{"compound": "zinc tungstate (ZnWO4)", "space_group": "#13", "system": "temperature: 300", "method": "Boltzmann equation in the hybrid HSE06", "orientationally averaged κph at T = 300 K from the BTE with HSE06 force constants [W m⁻¹ K⁻¹]": 3.65, "κL along the lowest-κ direction at 300 K (HSE06, BTE) [W m⁻¹ K⁻¹]": 1.94, "lattice thermal conductivity anisotropy ratio κ_max/κ_min at 300 K (BTE, HSE06)": 2.85, "mean frequency-normalised phonon linewidth at 300 K from HSE06 Boltzmann transport [%]": 2.90, "proportion of lattice thermal conductivity due to interband phonon tunnelling at 300 K (Boltzmann transport, HSE06) [%]": 10.00, "expt.": "thermal conductivity = 4.76 W/(m K) (along a, 300 K, steady-state longitudinal heat flow)"}
{"compound": "RhPd2Pt5", "space_group": "Fmmm", "method": "r2SCAN", "modulus of rigidity (G) [GPa]": 82.8, "tensile modulus [GPa]": 223, "Poisson's coefficient ν": 0.35, "density [g/cc]": 17.8, "bulk modulus of elasticity [GPa]": 240, "universal anisotropy factor AU": 0.63}